Computed values

Ni2Co(PO4)2 (space group P21), at 300 K | r²SCAN+U | cubic forces at classical thermal displacements percent of harmonic 14 | four phonon percent of heat carrying phonons scattering 5 | tunnelling percent of conductivity 6
AgBi4Te7 (space group P-3m1) | r²SCAN+rVV10 | mean interband ε2 from 800 to 2500 nm 13
trigonal FeGa2S4 | r²SCAN+rVV10 shifted to the HSE06 gap | theoretical onset above band gap 0.04 eV | onset of direct absorption at 10 per μm 1.90 eV | efficiency of an ideal solar cell 0.5 μm thick by direct absorption 23.6 %
Ta5W4 (space group I4/mmm, #139) | r2SCAN meta-GGA | bulk modulus 248 GPa
alpha-CuSCN | BLYP | volume 18.1 Å³/atom; vs expt.: volume 16.53 Å³/atom (diffraction)
HgCdSi2As4 (space group Pc) | r2SCAN meta-GGA | electronic permittivity by r2SCAN 12.74
Lu2Si2O7 (space group C2/m, #12) | r2SCAN meta-GGA | rms displacement along one axis at 0 K (Lu) 0.030 Å | rms displacement along one axis at 0 K (Si) 0.039 Å | rms displacement along one axis at 0 K (O) 0.056 Å
Cr(SO4)2 (space group P1) | r²SCAN+U shifted to the HSE06 gap | theoretical onset above band gap 0.08 eV | onset of direct absorption at 10 per μm 0.70 eV | direct absorption at 589 nm 5.2 per μm | efficiency of an ideal solar cell 0.5 μm thick by direct absorption 15.9 %